Simulation summary

PbCrO(BO3) (#62) was studied in r²SCAN+U, where its elastic stiffness C11 equals 83.7 GPa, its elastic stiffness C12 equals 46.7 GPa, its elastic stiffness C13 equals 84.2 GPa, its elastic stiffness C22 equals 225 GPa, its elastic stiffness C23 equals 82.6 GPa and its elastic stiffness C33 equals 141 GPa.
Within r²SCAN-L, Sb substituting for Te (site 1 of 3) in NbW3S5Te3 (P3m1) (1 in 12) is found to have a DOS within ~0.4 eV of EF of 0.390 states/eV per atom.
TaNbNiP (tantalum niobium nickel phosphide) (#11) was studied in r²SCAN, where its ΔHf equals -0.79 eV per atom.
Within r²SCAN, AgBi(SO4)2 (#148) (remark: has imaginary modes) is found to have an electronic contribution to the dielectric constant of 3.47, a n of 1.86, an optical birefringence of 0.020, a normal-incidence reflectance below the band gap of 0.091, an electronic contribution to the polarizability of 16.8 Å³ per formula unit and a frequency of the highest polar LO mode of 1279 cm^-1.
Fr2KTlCl6 (francium potassium thallium chloride) (#225) was studied in r²SCAN+rVV10, where its Cl 3p-band center vs. VBM (occupied states) equals -0.76 eV.
Sr2CaF7 (strontium calcium fluoride) (#12) was studied in r²SCAN, where its mean-field critical temperature equals 52 K, its Weiss temperature equals 52 K and its spin-wave bandwidth equals 52 meV.
Within r²SCAN, a neutral Ga-on-Au antisite (5-fold site) in intermetallic Ba2Au3AgGa4 (#115) (30-atom cell) is found to have a mean outward NN displacement Δr around the defect of -0.038 angstrom and a largest displacement of a host atom of 0.135 angstrom.
Ba2Fe(BO3)2 (P-1) was studied in r²SCAN+U, where its one-dimensional r.m.s. amplitude of vibration of barium atoms at 298 K equals 0.092 angstrom, its one-dimensional r.m.s. amplitude of vibration of iron atoms at 298 K equals 0.089 angstrom, its one-dimensional r.m.s. amplitude of vibration of boron atoms at 298 K equals 0.084 angstrom and its one-dimensional r.m.s. amplitude of vibration of oxygen atoms at 298 K equals 0.103 angstrom.
Within r²SCAN, Rh4SbAs3 (Pm) is found to have an elastic stiffness C11 of 244 GPa, an elastic stiffness C12 of 139 GPa, an elastic stiffness C13 of 122 GPa, an elastic stiffness C22 of 233 GPa, an elastic stiffness C23 of 122 GPa and an elastic stiffness C33 of 205 GPa.
Holes in InSe (I4/mmm) was studied in HSE06 + SOC, where its thermoelectric power (TEP) at 900 K with doping of 1e+18 per cubic centimetre equals -39 μV K⁻¹, its thermoelectric power (TEP) at 900 K with doping of 1e+19 per cubic centimetre equals -8 μV K⁻¹, its thermoelectric power (TEP) at 900 K with doping of 1e+20 per cubic centimetre equals 156 μV K⁻¹ and its thermoelectric power (TEP) at 900 K with doping of 1e+21 per cubic centimetre equals 101 μV K⁻¹.
As measured, unstrained LaAlO3 (R-3c) has a thermal conductivity of 0.32 W/(cm K) (single crystal, substrate at superconducting YBCO bolometer operating temperature) and a thermal conductivity of 11.5 W/(m K) (295 K, dc heated bar). Within GGA-PBEsol, rhombohedral perovskite LaAlO3 (+2.4% biaxial strain in the (10-10) plane) (remark: doubtful: a label or description may not fit the structure that was computed) is found to have a basal-plane (⊥ c) lattice thermal conductivity at T = 300 K of 7.556 W/(m K) and a lattice thermal conductivity in the c direction at 300 K of 7.538 W/(m K).
Within r²SCAN, Rb2GeTeO6 (R3) is found to have a ΔE_hull of 29 meV atom⁻¹, a cohesive energy per atom of 4.07 eV per atom, a mass density of 5.01 g/cm³ and a heat of formation with spin-orbit effects included of -1.596 eV per atom.